DFT results

[r²SCAN+rVV10] Bi3O3S in R-3: net magnetic moment = 0.00 μB/atom
[r2SCAN] Co-Ni-Cu-Al compound CoNi2Cu3Al6 in Pm, +4.5% biaxial strain in the (001) plane, other dimensions held: net magnetic moment = 0.07 μB/atom
[r2SCAN] Ti-W compound TiW in Pmmn, (010)-oriented surface, TiW-terminated, with TiW beneath: mean surface energy = 2.81 J/m², mean tensile surface stress averaged over directions = 1.9 N/m
[MACE-MPA-0+D3(BJ) (machine-learned potential)] C4H6N4O4 in R-3, at 4 GPa: volume = 8.5 Å³/atom; vs experiment: C4H6N4O4 (R-3) at ambient pressure: volume 9.41 Å³/atom (293 K, diffraction)